Within r2SCAN, Ti<sub>4</sub>PdAu (#123) is found to have an EFG tensor eigenvalue V<sub>zz</sub> for Pd of -7.34 ×10²¹ V/m², a Pd-site field-gradient asymmetry parameter of 0.00, an absolute value of the nuclear quadrupole coupling constant of palladium of 117 MHz and a max. NQR freq. (Pd) of 35.2 MHz.

Ti<sub>2</sub>Ga (#63) was studied in r2SCAN, where its shortest Ti–Ga bond length equals 2.71 Å.

Within r2SCAN, Ag3Al5 (Cm) is found to have an elastic constant C<sub>11</sub> of 154 GPa, an elastic constant C<sub>12</sub> of 89.9 GPa, an elastic constant C<sub>13</sub> of 79.2 GPa, an elastic constant C<sub>22</sub> of 147 GPa, an elastic constant C<sub>23</sub> of 59.6 GPa and an elastic constant C<sub>33</sub> of 154 GPa.

Within BEEF-vdW, BaAu (R-3m) (remark: doubtful) is found to have an electronic density of states near the Fermi level (within about 0.2 eV) of 0.597 states/eV per atom, a Fermi-surface average of v<sub>F</sub> of 3.815 10⁵ m/s, a direction-averaged Drude plasma frequency of 2.686 eV and an intraband plasma frequency ω<sub>p</sub> (E ∥ c) of 2.644 eV.

Within r2SCAN, La<sub>5</sub>Sn<sub>2</sub>Si (#55) is found to have an average volume per atom of 33.3 Å³/atom.

PbHfS<sub>3</sub> (#161) ((0001) in-plane biaxial strain of -2.4%, no out-of-plane cell relaxation) was studied in r2SCAN, where its CBM effective mass equals 0.39 mₑ.

Within r2SCAN+rVV10, Sn(101) grown on K<sub>3</sub>AuO(110) (remark: this method failed a lab check: work of separation) is found to have an interface separation energy of 0.95 J m-2.

VS<sub>3</sub> (#11) was studied in r2SCAN+rVV10, where its ΔH<sub>f</sub> equals -0.72 eV per atom.

Within r2SCAN, EuZnAsF (P4/nmm) is found to have a Eu phonon band center of 93 1/cm, a Zn phonon band center of 131 1/cm, an As phonon band center of 150 1/cm and a F phonon band center of 246 1/cm.

Within r2SCAN, CrFe3Rh12 (P4/mmm) is found to have a shortest Fe–Rh bond length of 2.65 Å, a shortest Cr–Rh bond length of 2.67 Å and a Rh–Rh nearest-neighbor distance of 2.67 Å.

Within HSE06, a nearest-neighbor Sr<sub>La</sub>–Zr<sub>La</sub> pair in hexagonal La<sub>2</sub>O<sub>3</sub> (#164) is found to have a M<sub>tot</sub> (q = 0) of 0 μ_B and a M<sub>tot</sub> (q = -2) of 0 μ_B.

Within WC, Ca3Y (Cmmm) (at 8 GPa) is found to have an average volume per atom of 28.8 Å³/atom.

Cr<sub>2</sub>CAs (#166) was studied in r2SCAN, where its R(450 nm) equals 51 %, its R(550 nm) equals 56 %, its R(633 nm) equals 58 % and its R(650 nm) equals 58 %.

The (10-1) surface plane of CsVF<sub>4</sub> (#13) (outermost layer 3 F, subsurface 2 V, from the bulk band edges) was studied in r2SCAN+U, where its surface EA equals 4.45 eV.

Zr2TiPt (P4/mmm) was studied in r2SCAN, where its absorption cross section per unit volume of a small sphere in water from 400 to 700 nm equals 18 μm²/μm³ and its absorption cross section per unit volume of a small sphere in water from 700 to 1350 nm equals 4.2 μm²/μm³.

SrLa<sub>2</sub>S<sub>2</sub>H<sub>4</sub> (#139) was studied in HSE06, where its lowest q = 0 optical phonon frequency ν<sub>opt</sub> (minus sign if imaginary) equals 75.24 1/cm.

Within r2SCAN, Na2RuCl6 (P21/c) is found to have a net spin moment of 0.00 μB/atom.

Within r2SCAN, CuFeAlS4 (P4122) is found to have a (ρλ)_max (worst transport axis) of 665 ×10⁻¹⁶ Ω m².

Within r2SCAN, KSrBi<sub>2</sub> (#123) is found to have a theoretical bandgap of 0.00 eV.

Within HSE06, Si<sub>Al</sub> in CuAlI<sub>4</sub> (#82) (1 of 5 replaced) (remark: doubtful) is found to have a lattice parameter along the a axis of 6.541 Å and an atomic volume change ΔΩ/Ω<sub>0</sub> of 0.442 %.

Within r2SCAN with HSE06 band edges, the Hf<sub>3</sub>Sc–a-Al<sub>2</sub>O<sub>3</sub> interface (remark: a learned potential made the glass; doubtful) is found to have a Schottky barrier to the valence band of 4.68 eV.

Experiment gives unstrained PtAl (cubic chiral B20 (FeSi type), P213) a band gap of 0 eV (metallic, no gap). B20 PtAl (P213) (+1.2% uniaxial strain along [111]) was studied in HSE06, where its theoretical bandgap equals 0.00 eV.

Within r2SCAN shifted to the HSE06 gap, RbTlGeO<sub>3</sub> (#2) is found to have a static refractive index n(0) of 1.84, an ε<sub>inf</sub> of 3.39, a refractive index n (λ = 589 nm) of 1.89, a birefringence Δn at long wavelengths of 0.067, a birefringence (λ = 589 nm) of 0.073 and an Abbe number of 22.

Within r2SCAN, V<sub>6</sub>GaSi (#38) is found to have a (ρλ)_max (worst transport axis) of 41.2 ×10⁻¹⁶ Ω m².

A nearest-neighbor Ga<sub>Mg</sub>–Ga<sub>Mg</sub> pair in MgO was studied in HSE06, where its metastable (1+/2+) charge transition level above the VBM equals 5.49 eV, its metastable (1+/2+) charge transition level below the CBM equals 1.05 eV, its metastable (0/1+) charge transition level above the VBM equals 5.02 eV, its metastable (0/1+) charge transition level below the CBM equals 1.52 eV, its metastable (1-/0) charge transition level above the VBM equals 6.13 eV and its metastable (1-/0) charge transition level below the CBM equals 0.41 eV.

AgPd(CO<sub>3</sub>)<sub>2</sub> (#2) was studied in r2SCAN, where its CBM effective mass equals 8.30 mₑ.

Sc<sub>3</sub>Rh<sub>2</sub>Ge<sub>3</sub> (#63) was studied in r2SCAN, where its average QTAIM charge of Sc equals 1.58 e, its average QTAIM charge of Rh equals -1.14 e and its average QTAIM charge of Ge equals -0.82 e.

PdAu<sub>4</sub>In (#12) was studied in r2SCAN (remark: metallic, and in good metals electrons carry most of the heat), where its electronic contribution to the thermal conductivity at 300 K (Wiedemann–Franz law) equals 91 W/m-K, its bulk/shear modulus ratio equals 6.18, its speed of sound (longitudinal) equals 3.30 km/s, its transverse sound velocity equals 1.20 km/s, its average acoustic velocity equals 1.37 km/s, its Θ<sub>D</sub> equals 157 K and its glass limit of κ<sub>lat</sub> equals 0.47 W/m-K.

Within r2SCAN, MnCoGa<sub>2</sub> (#123) is found to have a R(450 nm) of 49 %, a R(550 nm) of 54 %, a R(633 nm) of 54 % and a R(650 nm) of 54 %.

Within r2SCAN, Zr<sub>4</sub>TiAg (#123) is found to have a logarithmic volume derivative of the magnetic moment of 1.13 and a B of 97.7 GPa.

Within HSE06, the (101) surface plane of tetragonal CaTiO<sub>3</sub> (outermost layer half a plane of CaO, subsurface O, from the bulk band edges) is found to have a surface EA of 3.72 eV.

Sr<sub>2</sub>BiSnO<sub>6</sub> (#14) was studied in r2SCAN, where its average volume per atom equals 14.4 Å³/atom.